First-principles data

Q: What does r2SCAN+rVV10 give for C24H20N2O6 in P-1?
A: The cell volume per atom is 9.1 A^3/atom.

Q: What does r2SCAN give for La3NiRh2InSn2 in #38?
A: The cell volume per atom is 22.7 A^3/atom.

Q: What does SCAN+rVV10 give for MgZn3Se4 (magnesium zinc selenide) in #115?
A: The cell volume per atom is 23.2 A^3/atom.

Q: What does BLYP give for the Ta-Cu-Al compound Ta2CuAl in #139?
A: The cell volume per atom is 16.5 A^3/atom.

Q: What does r2SCAN+rVV10 give for Cs5IF4 in #12?
A: The cell volume per atom is 32.1 A^3/atom.

Q: What does r2SCAN+U give for Ca8Mn5Ti3O23 (calcium manganese titanium oxide) in #25?
A: The cell volume per atom is 11.3 A^3/atom.

Q: What does SevenNet-l3i5 (machine-learned potential) give for SnB2VO6 in #148?
A: The cell volume per atom is 11.1 A^3/atom.

Q: What does LDA give for α-PbO2-type SnO2 in #60?
A: The cell volume per atom is 11.5 A^3/atom.
Experimentally, SnO2 (P42/mnm) has a volume of 11.92 Å³/atom (diffraction).

Task: estimate the HSE06 result for rock-salt CdSe.
Answer: cell volume per atom 23.0 A^3/atom
When CdSe (P63mc) is measured, the volume is 28.05 Å³/atom (diffraction).

Q: What does r2SCAN give for the Yb-Pt-Sn compound YbPtSn in #189?
A: The cell volume per atom is 21.5 A^3/atom.

Q: What does B3PW91 give for Na2B2ZrO6 in R-3m?
A: The cell volume per atom is 11.8 A^3/atom.

Q: What does rigid-ion Morse (force field) give for Mg3ZnO4 in Cmmm (+2.4% biaxial strain in the (001) plane)?
A: The cell volume per atom is 9.7 A^3/atom.

Q: What does r2SCAN give for RbCa(CO3)F in P-6m2?
A: The cell volume per atom is 14.9 A^3/atom.
Measurements on RbCa(CO3)F (P-62m) find a volume of 15.51 Å³/atom (293 K, diffraction).

Q: What does r2SCAN give for Y3Hf2N5 (yttrium hafnium nitride) in #12?
A: The cell volume per atom is 13.2 A^3/atom.

Task: estimate the r2SCAN result for ScAlTe3 in Cmc21.
Answer: cell volume per atom 32.6 A^3/atom

Q: What does EAM (force field) give for the Pt-Pd-Al compound Pt2PdAl in #127 (remark: doubtful)?
A: The cell volume per atom is 14.9 A^3/atom.